First-principles data

## C26H32N4O8Zn [P-1, #2], p-type carriers
r2SCAN + SOC results
remark: The holes are so heavy that they may hop rather than move in bands, which the calculation assumes
Seebeck coefficient at 900 K (doping 1e+18 per cm³): 697 μV/K
Seebeck coefficient at 900 K (doping 1e+19 per cm³): 499 μV/K
Seebeck coefficient at 900 K (doping 1e+20 per cm³): 298 μV/K
Seebeck coefficient at 900 K (doping 1e+21 per cm³): 71 μV/K

## 81.8Ta2O5-18.2TiO2 glass (mol%)
r2SCAN+rVV10 results
remark: a learned potential made the glass; this method failed its lab check; its conductivities tend to be low
Allen-Feldman thermal conductivity (100 K): 0.354 W/(m K)
Allen-Feldman thermal conductivity (150 K): 0.476 W/(m K)
Allen-Feldman thermal conductivity (200 K): 0.563 W/(m K)
Allen-Feldman thermal conductivity (250 K): 0.627 W/(m K)
Allen-Feldman thermal conductivity (400 K): 0.736 W/(m K)
Allen-Feldman thermal conductivity (500 K): 0.773 W/(m K)

## Cu3VO4 [I-42m], temperature: 600, bands: hse06, doping: 21
Boltzmann transport at a constant relaxation time (r2SCAN's bands fitted to HSE06's, with spin-orbit coupling) results
Seebeck coefficient with 10²¹ holes per cm³ at 600 K from the bands alone: 208 μV/K
conductivity mass with 10²¹ holes per cm³ at 600 K: 4.14 mₑ
complexity factor with 10²¹ holes per cm³ at 600 K: 1.4
peak power factor with holes at 600 K for 10 fs: 29.4 μW/(cm K²)
peak power factor with holes at 600 K for 10 fs along the best axis: 29.8 μW/(cm K²)
ratio of the best axis's peak power factor with holes at 600 K to the worst axis's at that doping: 1.0

## Ag3PO4 [I-42m], electrons
HSE06 + SOC results
Seebeck coefficient at 300 K (doping 1e+18 per cm³): -383 μV/K
Seebeck coefficient at 300 K (doping 1e+19 per cm³): -194 μV/K
Seebeck coefficient at 300 K (doping 1e+20 per cm³): -59 μV/K

## C26H12Br4FeO2S12 [C2/c, #15], +1% biaxial strain in the (001) plane
r2SCAN+D3(BJ) results
lattice constant a: 39.96 Å
lattice constant b: 6.979 Å
lattice constant c: 12.84 Å
density: 2.156 g/cm³
mean distance to the nearest neighbour: 1.402 Å
shortest distance from H to its first shell of neighbours: 1.080 Å
experiment: C26H12Br4FeO2S12 (C2/c): a = 39.69, b = 7.01, c = 13.14 Å (296.1 K, X-ray diffraction, on the paper's own axes)

## HSF [P2_12_12_1, #19]
optB88-vdW results
remark: doubtful: it relaxed to a cell whose proportions differ from the given one's by over 8%
lowest optical phonon at the zone centre (negative if imaginary): 47.84 cm⁻¹

## AgAlS2(101)/tetragonal BaTiO3(100) junction
r2SCAN+rVV10 results
work of separation: 1.27 J/m²
shortest distance across: 1.76 Å
interface dipole: 1.67 eV

## Mg2ZnGa3 [Fmmm]
r²SCAN results
formation energy: -0.10 eV/atom

## MgHgO2 [R-3m, #166]
HSE results
formation energy: -1.34 eV/atom

## La2Ni4RhGe3 [P-4m2]
r²SCAN results
states at the Fermi level: 0.83 per eV per atom

## Gd2W3O12 [Pbcn, #60]
r2SCAN and HSE06 results
electronic permittivity: 2.59
ionic permittivity: 3.73
refractive index: 1.61
birefringence: 0.019
reflectance below the gap: 0.054
electronic polarisability: 30.7 Å³ per formula unit

## In3Ga5Se5S3 [P3m1], -1.5% biaxial strain in the (0001) plane
r2SCAN+D3(BJ) results
volume: 24.6 Å³/atom

## Cm2WN4 [Fddd, #70]
r²SCAN results
energy above hull: 0.0 meV/atom
cohesive energy: 6.24 eV/atom
density: 11.08 g/cm³
net moment: 0.00 μB per formula unit
formation energy with spin-orbit coupling: -1.274 eV/atom

## YSc2AlO [P4/mmm, #123]
r²SCAN results
states at the Fermi level: 0.74 per eV per atom

## Ba4MgZn3 [P4/mmm, #123]
r²SCAN results
nearest neighbours (Ba–Zn): 3.54 Å
nearest neighbours (Ba–Mg): 3.65 Å

## Zn2TeSe [I-42d], interstitial H
HSE results
transition level above valence band (+1/-1): 1.28 eV
transition level below conduction band (+1/-1): 1.00 eV